According to HSE, Br6 Ga1 K3 Tl2 (space group C2/m) has a calculated bandgap of 3.9 eV.
According to r²SCAN, manganese dicyanamide (MnC4N6) has a calculated bandgap of 2.9 eV.
At the HSE level, O8 P2 Sr1 Ti1 (space group C2/c) shows a calculated bandgap of 4.5 eV. When O8 P2 Sr1 Ti1 (phase not stated) is measured, the optical gap is 3.6 eV (UV absorption edge, UV-Vis absorption).
According to r²SCAN, Ga1 Ni5 S1 (space group P4/mmm) has a calculated bandgap of 0.0 eV.
At the r2SCAN+rVV10 level, ordered Hg0.2Cd0.8S (space group R3m) shows a calculated bandgap of 0.9 eV.
At the r²SCAN level, C8H16N2O8S2 (space group P-1) (at a pressure of 4 GPa) shows a calculated bandgap of 3.3 eV.
According to LDA, LiCd2AlSe4 (space group I-4) has a calculated bandgap of 1.6 eV.
According to r²SCAN, Au1 Pt2 Sc3 (space group P4/mmm) has a calculated bandgap of 0.0 eV.
According to HSE, B1 Cr1 F6 In1 (space group P1) has a calculated bandgap of 3.6 eV.
At the TPSS level, Ca2 Ga1 Pt2 (space group Immm) (lattice parameters set to Ca2Pt2Sn values) shows a calculated bandgap of 0.0 eV.
At the r²SCAN level, K2AgMg4Ga4NOF24 (space group Pm) shows a calculated bandgap of 1.1 eV.
At the HSE level, Ag1 Hf1 Rb1 Te3 (space group P2_1/m) shows a calculated bandgap of 0.7 eV.
At the HSE level, H1 N1 Ra2 (space group P-3m1) shows a calculated bandgap of 1.8 eV.
At the HSE level, SbOF3 (space group P212121) shows a calculated bandgap of 4.2 eV.
According to HSE, NbVO5 (space group P21/c) has a calculated bandgap of 3.4 eV.
At the HISS level, Mo5Pt (space group Cmmm) (on the lattice of V5Pt) shows a calculated bandgap of 0.0 eV.
According to r2SCAN+rVV10, C20H14ClFeNO2 (space group P-1) has a calculated bandgap of 1.4 eV.
At the r2SCAN+rVV10 level, Ba2 Mg1 Sc1 Se5 (space group Cmc2_1) shows a calculated bandgap of 0.0 eV.
According to HSE, C7H9N3O4 (space group P-1) has a calculated bandgap of 2.8 eV.
According to HSE, C2H10CdCl4N2 (space group P2_1/c) has a calculated bandgap of 4.7 eV.
At the HSE level, Li2Sr2Ca2Ge2Te4Se3 (space group Cm) shows a calculated bandgap of 1.7 eV.
At the HSE level, Ga2 O3 (space group Cmc2_1) shows a calculated bandgap of 4.3 eV. Measurements on Ga2 O3 (monoclinic, C2/m) find a band gap of 4.9 eV.
At the vdW-DF-cx level, Mg3ZnSeTe3 (space group Cm) shows a calculated bandgap of 1.8 eV.
According to r2SCAN+rVV10, C5H2BrI2N (space group Pnma) has a calculated bandgap of 3.0 eV.
At the HSE level, Cl4 In1 K2 Rb1 (space group P2/m) shows a calculated bandgap of 4.3 eV.
At the HSE06+D3 level, Ga4 Hg1 Sb4 Te1 (space group Pmn2_1) shows a calculated bandgap of 0.8 eV.
At the HSE level, Ga3 Pd1 Sn1 (space group P2_1/m) shows a calculated bandgap of 0.0 eV.
According to HISS, Br1 La1 Ni1 O6 (space group P312) (lattice parameters set to LaNiO6I values) has a calculated bandgap of 4.1 eV.
At the HSE03 level, Cs2 F6 Pt1 (space group P-3m1) shows a calculated bandgap of 4.7 eV.
At the RS-DDH level, MgZnTe2 (space group Pmn21) shows a calculated bandgap of 2.8 eV.
According to LDA, 3R-MoSe2 (space group R3m) (+1.5% uniaxial strain along [11-20]) has a calculated bandgap of 0.8 eV. As measured, MoSe2 (R3m) has an optical gap of 1.54 eV (nanostructure, 1 layer, photoluminescence).
At the HSE level, Al2 As5 In4 N1 (space group P3m1) shows a calculated bandgap of 0.0 eV.